compound	space group	functional	mean atomic volume [Å³ per atom]	observed
TiNBr	Pmmn	PBE	21.1	volume = 18.26 Å³/atom (diffraction)